First-principles data

Crystal  Symmetry  System  expt.  Theory  Remark  Result
orthorhombic ZrTaCo$_2$  Amm2  -  -  r2SCAN meta-GGA  -  magnetic moment 0.02 μB per atom
trigonal V$_4$Zn$_2$CN  P$\bar{3}$m1  -  -  r2SCAN meta-GGA  -  occupation n_2p per N atom 4.1; occupied N 2p band center relative to the Fermi level -6.63 eV
Cu2PF  C2/m  -  -  r²SCAN+rVV10  -  volumetric mass density 5.67 g/cc; energy above the convex hull of competing phases 106 meV/atom; cohesive energy of the solid 3.99 eV atom⁻¹; total DOS at the Fermi energy 0.26 per eV per atom
orthorhombic Ba$_3$Al  Cmcm  -  -  r2SCAN meta-GGA  -  elastic tensor component C$_{44}$ 5.9 GPa; elastic tensor component C$_{55}$ 7.9 GPa; elastic tensor component C$_{66}$ 10.9 GPa
La3VO5(OH)3  P21/m  (001) surface, ending in 2 O over OH3  -  r²SCAN+U  -  γ$_{surf}$ 0.60 J m⁻²
cubic AlSi$_{28}$C$_3$  I$\bar{4}$3m  -  -  B3LYP  -  volumetric mass density 2.38 g/cc; energy above the convex hull of competing phases 222 meV/atom
1L-GaS/1L-HfNCl  -  -  -  r²SCAN+rVV10 with HSE06 band edges  -  barrier height for electrons going from HfNCl to GaS 0.602 eV
Ca2MgGa3Al4  P-4m2  -  -  r2SCAN meta-GGA  metallic, and in good metals electrons carry most of the heat  B/G 1.57; longitudinal acoustic velocity 5.66 km/s; transverse speed of sound 3.32 km/s; Debye velocity 3.68 km/s; Debye temperature θ$_D$ 400 K; κ$_{min}$ 0.91 W m-1 K-1
orthorhombic Li$_5$AlS$_4$  Pmmn  -  -  HSE06 hybrid DFT  -  calculated band gap E$_g$ 4.70 eV
orthorhombic Cr$_2$SiO$_4$  Fddd  -  a = 5.7, b = 9.585, c = 11.165 Å (diffraction, on the paper's own axes)  AM05  it relaxed far from the starting structure  length of lattice vector a 5.796 angstrom; cell length b 9.740 angstrom; length of lattice vector c 10.597 angstrom
InTe  P63/mmc  -  -  r²SCAN+rVV10  -  average Bader volume per In atom 22.9 Å³; average Bader volume per Te atom 37.0 Å³
tetragonal Y$_3$Fe$_2$  P4/mbm  -  -  r2SCAN meta-GGA  -  V$_{zz}$(Fe) 3.07 ×10²¹ V/m²; (V$_{xx}$ − V$_{yy}$)/V$_{zz}$ at the Fe site 0.20
(100)-oriented tetragonal Pd$_2$AuPb surface  P4/mmm  -  -  r2SCAN meta-GGA  -  γ$_{surf}$ 0.87 J m⁻²
monoclinic LiTi$_3$Cl$_8$  Cm  -  -  r²SCAN+U+rVV10  -  m*$_e$ (∥ layers) 1.5 mₑ; conduction-band density-of-states effective mass 7.1 mₑ; conduction-band effective DOS at room temperature 4.8e+20 cm^-3; CB1–CB2 separation within the CBM spin channel 0.87 eV; valence-band hole effective mass 5.6 mₑ; hole mass m$_h$ along the layers 3.7 mₑ
trigonal Mg$_2$Rh$_3$Ge  P$\bar{3}$m1  -  -  r2SCAN meta-GGA  -  plasma frequency 4.62 eV; √⟨v_F²⟩ 7.16 ×10⁵ m/s; ρ$_0$ × λ 17.5 ×10⁻¹⁶ Ω m²; ħω_p,min 3.88 eV; maximum Drude plasma frequency 4.95 eV; figure of merit ρλ along the optimal transport axis 15.7 ×10⁻¹⁶ Ω m²
amorphous Hf49Zr29Al22 oxide  -  -  -  r²SCAN+rVV10  a learned potential made the glass  average BEC of Al 2.99 e; average BEC of Hf 4.92 e; average BEC of O -2.40 e; average BEC of Zr 5.05 e
ZnSnP2  P-4m2  electrons  -  r²SCAN+SOC  The undoped crystal's own electrons and holes change the coefficient by 10 μV/K or more up to 10¹⁸ per cm³ at 900 K, and the second set's often at heavier doping and lower temperature too. Those values hang on the gap, and on giving electrons and holes the same relaxation time. r2SCAN usually makes a gap too narrow. HSE06 gives these bands a gap of 1.27 eV  largest ratio of power factor to scattering time at room temperature with a thermopower of at least 100 μV/K in magnitude 4.6 ×10¹⁰ W/(m K² s); largest ratio of power factor to scattering time at 600 K with a thermopower of at least 100 μV/K in magnitude 14 ×10¹⁰ W/(m K² s); largest ratio of power factor to scattering time at 900 K with a thermopower of at least 100 μV/K in magnitude 42 ×10¹⁰ W/(m K² s)
MoMn4Al  F-43m  -  -  r2SCAN meta-GGA  -  small-sphere absorption in water over the 400–700 nm range 10 μm²/μm³; small-sphere absorption in water over the 700–1350 nm range 3.9 μm²/μm³
NaH2I  P21/m  -  -  PBEsol+D3(BJ)  -  formation energy per atom -0.88 eV atom⁻¹
tetragonal Fe$_2$Rh$_5$Ir  I4/mmm  -  -  r2SCAN meta-GGA  -  DOS at E$_F$ 0.88 per eV per atom
tetragonal Mg$_2$Pt$_3$CuSi$_4$  P$\bar{4}$m2  -  -  r2SCAN meta-GGA  -  energy width ΔE of the hyperbolic window 0.00 eV; absorptive part ε$_2$ of the interband dielectric function averaged from 800 to 2500 nm 37
Nb2NiRuSn2  I-42d  holes  -  r²SCAN+SOC  The undoped crystal's own electrons and holes change the coefficient by 10 μV/K or more up to 10¹⁹ per cm³ at 600 K and up to 10²⁰ at 900 K, and the second set's often at heavier doping and lower temperature too. Those values, of which some even have their sign reversed, hang on the gap, and on giving electrons and holes the same relaxation time. HSE06 gives these bands a gap of 0.58 eV  Seebeck coefficient at room temperature and a carrier concentration of 1e+18 cm⁻³ 406 uV/K; Seebeck coefficient at room temperature and a carrier concentration of 1e+19 cm⁻³ 217 uV/K; Seebeck coefficient at room temperature and a carrier concentration of 1e+20 cm⁻³ 80 uV/K; Seebeck coefficient at room temperature and a carrier concentration of 1e+21 cm⁻³ 100 uV/K
cubic Ra$_2$ScNpO$_6$  Fm$\bar{3}$m  -  -  r²SCAN+U  -  volume per atom 15.8 Å^3/atom
rhombohedral YTaN$_2$  R$\bar{3}$m  -  -  GGA-PBEsol  without LO-TO splitting  highest optical phonon frequency at Γ 535 cm⁻¹